Task: estimate the DFT-r2SCAN result for tetragonal FeRh2Ir5 (I4/mmm, #139).
Answer: worst-axis resistivity scaling figure of merit ρ0 × λ 11.1 ×10⁻¹⁶ Ω m²

Task: estimate the DFT-r2SCAN result for cubic Zr6PtIn (Pm-3, #200).
Answer: C11 208 GPa, C12 71.5 GPa and C44 32.5 GPa

Task: estimate the r²SCAN+rVV10 with HSE06 band edges result for Ir(111) on SnO2(110) (rutile structure).
Answer: Ec − EF at the interface 0.26 eV

Task: estimate the r²SCAN + SOC result for monoclinic C6O10N10F2 (P2_1/c, #14).
Answer: spin splitting of the valence band 0.00 meV, linear-in-k valence-band spin-splitting parameter 0.00 eV Å, energy separation of the spin-split conduction bands 0.00 meV and linear spin-splitting coefficient of the conduction band 0.00 eV Å

Q: What does DFT-r2SCAN give for orthorhombic CaAg7F12 (Immm, #71)?
A: The mean Bader basin volume V_Bader of Ag is 18.8 Å³, the mean Bader basin volume V_Bader of Ca is 12.0 Å³ and the mean Bader basin volume V_Bader of F is 13.5 Å³.

Task: estimate the r²SCAN+U+rVV10 result for alpha-CrF4.
Answer: mean atomic spin moment of chromium including its induced spin density 2 Bohr magnetons

Task: estimate the DFT-HSE06 result for a vanadium-site vacancy in zircon-type ScVO4 (I4_1/amd, #141) (remark: further charges may be stable).
Answer: zero-phonon line for electron capture in charge state +2 2.60 eV, lattice relaxation energy for electron capture by the +2 charge state 1.67 eV, avg. phonon energy (e⁻ capture at q = +2) 74 meV, lower bound on the Huang–Rhys factor S for electron capture in charge state +2 22.5, classical barrier for electron capture by multiphonon emission at a center of charge +2 0.13 eV and emission maximum assuming radiative electron capture by a center of charge +2 0.92 eV

Q: What does DFT-r2SCAN give for orthorhombic Sc6ZrAl (Cmmm, #65)?
A: The C11 is 67.6 GPa, the C12 is 56.2 GPa, the C13 is 59.1 GPa, the C22 is 101 GPa, the C23 is 26.9 GPa and the C33 is 107 GPa.

Q: What does DFT-r2SCAN give for ZrRhP (Pnma)?
A: The worst-axis resistivity scaling figure of merit ρ0 × λ is 182 ×10⁻¹⁶ Ω m².

Task: estimate the WC result for tetragonal IrPdSi (P4/nmm, #129).
Answer: computed bandgap energy 0.00 eV

Task: estimate the DFT-r2SCAN result for BaGaN (Cm).
Answer: average Bader charge of Ba 1.32 e, average Bader charge of Ga -0.60 e and average Bader charge of N -0.72 e

Q: What does DFT-r2SCAN give for Gd4Hf3O12 (P-1)?
A: The conduction-band density-of-states effective mass is 1.7 m₀, the effective DOS Nc (T = 300 K) is 5.4e+19 cm⁻³, the energy separation to the next conduction band of the same spin is 0.12 eV, the effective mass of holes is 14 m₀, the hole density-of-states effective mass is 9.4 m₀ and the Nv at 300 K is 7.3e+20 cm⁻³.

Q: What does DFT-r2SCAN give for rhombohedral CrGa (R-3m, #166)?
A: The Fermi-level density of states is 0.34 per eV per atom.

Q: What does DFT-r2SCAN give for a random alloy of ZnO0.964Se0.036 (P63mc)?
A: The heat of formation is -1.59 eV/atom.

Task: estimate the DFT-r2SCAN result for monoclinic Na2In2ZrS6 (C2/m, #12).
Answer: effective electron mass in the a direction 0.36 m₀ and electron effective mass along b 0.50 m₀

Task: estimate the DD-r²SCANH result for monoclinic BeCuGaTe3 (Cc, #9).
Answer: computed bandgap energy 1.55 eV

Task: estimate the DFT-PBEsol result for rhombohedral SrCaS2O8 (R-3, #148) (remark: without LO-TO splitting).
Answer: top zone-centre optical mode 1154 cm-1

Task: estimate the rMS-RPBEl result for tetragonal Hf2Bi (I4/mmm, #139).
Answer: heat of formation -0.14 eV/atom

Task: estimate the DFT-HSE06 result for Ga7AsN8 (Cmc21) (carriers: electrons) (remark: or more).
Answer: me* (HSE06, heaviest direction) 50 m₀

Task: estimate the DFT-r2SCAN result for a neutral Ge vacancy in CaNiGe2 (Cmcm) (site 4c at 0 0.75 0.25, Ge-rich).
Answer: unrelaxed defect formation energy 1.70 eV and variation of the total magnetic moment 0.0 Bohr magnetons

Q: What does TPSS give for hexagonal ScHfN (P-6m2, #187)?
A: The DOS near EF (about ±0.2 eV) is 0.389 states/eV per atom.

Task: estimate the r²SCAN+rVV10 result for rhombohedral PmCl2F (R3m, #160) (remark: 4f levels left out).
Answer: hull distance 28 meV atom⁻¹ and calculated density 4.34 g/cm³

Task: estimate the DFT-HSE06 result for orthorhombic Ti3GaB4 (Pmmm, #47) (remark: doubtful: it includes the strain energy of another functional's geometry).
Answer: heat of formation -0.93 eV/atom

Q: What does DFT-r2SCAN give for YZr5N4 (C2/m)?
A: The compression modulus is 178 GPa.

Task: estimate the DFT-r2SCAN result for tetragonal SrScPt2 (P4/mmm, #123).
Answer: Vzz(Sr) -6.55 ×10²¹ V/m², EFG asymmetry parameter η at the Sr site 0.00, magnitude of e²qQ/h at the Sr site 48.3 MHz, frequency of the uppermost Sr NQR line 8.05 MHz, Vzz(Sc) 1.71 ×10²¹ V/m² and EFG asymmetry parameter η at the Sc site 0.00

Q: What does DFT-r2SCAN give for orthorhombic SrMg2MoN4 (Pmn2_1, #31) (evaluated at temperature T = 600 K)?
A: The phonon frequency at 50% of cumulative κ_lat (grain size 100 nm) is 69 cm-1 and the phonon frequency at 90% of cumulative κ_lat (grain size 100 nm) is 257 cm-1.

Task: estimate the rev-vdW-DF2 result for a two-dimensional structure of Pt3SeS5 (remark: doubtful).
Answer: electron affinity χ 4.58 eV

Q: What does DFT-r2SCAN give for the PtTe2/α-Ga2O3(0001) contact?
A: The interfacial energy γ is 1.30 J/m².

Task: estimate the DFT-PBEsol result for K2AuCuSe2 (C2/m).
Answer: average volume per atom 30.4 Å3/atom

Q: What does r²SCAN+rVV10 give for D019 Ni3In (-2.4% strain along the [1-100] axis, no transverse cell relaxation)?
A: The computed bandgap energy is 0.00 eV.
Experiment gives unstrained Ni3In (P63/mmc) a band gap of 0 eV (a metal, no gap).

Q: What does DFT-r2SCAN give for cubic MnNiPtGa (F-43m, #216)?
A: The Mn atomic magnetic moment μ(Mn) is 3.87 Bohr magnetons, the Ni atomic magnetic moment μ(Ni) is 0.57 Bohr magnetons and the Pt atomic magnetic moment μ(Pt) is 0.24 Bohr magnetons.

Q: What does DFT-PBEsol give for tetragonal Ta5Nb3 (P4/mmm, #123)?
A: The lowest q = 0 optical phonon frequency ν_opt (minus sign if imaginary) is 38.37 cm-1.